DFT results

## Sr₂ThHfO₆ (#146)
PBE0 results
calculated VBM–CBM gap: 6.40 eV

## Fr₃NiO₂(O₂)₂ (#2)
r2SCAN+U results
calculated VBM–CBM gap: 0.68 eV

## VTaO₄ (#119), (110) plane strained biaxially by -1%
LAK results
calculated VBM–CBM gap: 0.00 eV

## RuCuTi2 (P4/mmm)
PBE+D2 results
calculated VBM–CBM gap: 0.00 eV

## ordered Zr₀.₅Ti₀.₅O₂ (#30)
HSE06 results
calculated VBM–CBM gap: 4.81 eV
observed: Zr0.5Ti0.5O2 (alloy, Pbcn): band gap 3.65 eV (diffuse reflectance at room temperature)

## cubic AlAs
PBE0 results
calculated VBM–CBM gap: 2.77 eV
observed: band gap 2.16 eV

## AgInTe2 (I-42d)
r2SCAN+rVV10 results
calculated VBM–CBM gap: 0.54 eV
observed: band gap 0.96 eV (chalcopyrite)

## TaO(PO₄) (#44)
G0W0 with spin-orbit coupling results
calculated VBM–CBM gap: 5.72 eV

## cubic double perovskite Pb₂MgWO₆, at the lattice parameters of Ba₂MgWO₆
PBEsol0 results
calculated VBM–CBM gap: 4.50 eV

## rock-salt CaS (Fm-3m)
PBE results
calculated VBM–CBM gap: 2.38 eV
observed: band gap 4.43 eV (NaCl structure, 2 K, indirect, X-Gamma)

## rutile SnO₂ (#136), (001) plane strained biaxially by -1%
PBE results
calculated VBM–CBM gap: 1.08 eV
observed: unstrained SnO2 (rutile, P42/mnm): band gap 3.8 eV (powder, UV-vis-NIR diffuse reflectance)

## TiSe₂ (#141)
PBEsol results
calculated VBM–CBM gap: 0.00 eV
observed: TiSe2 (1T, normal state (1x1x1), P-3m1): band gap 0.08 eV (300 K, ARPES)

## RhVO₄ (#2)
r2SCAN results
calculated VBM–CBM gap: 0.00 eV

## Cs₂CuBSe₃ (#15)
PBE results
calculated VBM–CBM gap: 1.71 eV

## Rb2W3O9(TeO3) (P31c)
r2SCAN results
calculated VBM–CBM gap: 3.22 eV

## ordered ZrS₁.₇₅Se₀.₂₅ (#160)
LDA results
calculated VBM–CBM gap: 0.26 eV

## ReTc5Sn2As12 (Cmc21)
HSE06 results
calculated VBM–CBM gap: 1.06 eV

## Mn₄Pt₅ (#139)
PBE results
calculated VBM–CBM gap: 0.00 eV

## CuAlS₂ (#115)
HSE06+D3 results
calculated VBM–CBM gap: 2.93 eV
observed: CuAlS2 (chalcopyrite, I-42d): band gap 3.5 eV (direct)

## rock-salt NaF (#225), under an applied pressure of 3 GPa
GW (G0W0@PBEsol) results
calculated VBM–CBM gap: 10.99 eV
observed: NaF (Fm-3m) at ambient pressure: band gap 11.5 eV

## AgBiTe₂ (#186)
HSE06 results
calculated VBM–CBM gap: 1.09 eV
observed: AgBiTe2 (rocksalt (B1), Fm-3m): band gap 0.3 eV

## P₄S (#38)
DD-r2SCANH results
calculated VBM–CBM gap: 2.21 eV

## NaTlO2 (R-3m)
PBE0@PBE results
calculated VBM–CBM gap: 2.43 eV

## β-SnS (#63)
HSE06 results
calculated VBM–CBM gap: 0.68 eV
observed: SnS (orthorhombic (GeS-type, Pnma)): band gap 1.16 eV (single crystal, 20 K, x-polarised optical absorption)